Computed values

crystal	symmetry	lab value	functional	calculated smallest direct band-gap energy Eg,dir [eV]	ρ [g/cc]
rock salt calcium selenide	Fm-3m	smallest direct gap = 4.9 eV, density = 3.8 g/cm³	HSE06+D3	3.95	3.98